Calculated properties

PBEsol+DMFT predicts that tetragonal NbAs (space group I4$_1$md) (+2% biaxial strain in the (110) plane) has a linear specific heat coefficient γ of 0.310 mJ/(mol K²). Experimentally, NbAs (I41md) has a Sommerfeld coefficient of 0.09 mJ/(mol K²) (below 7 K, by thermal relaxation calorimetry, on three single crystals together).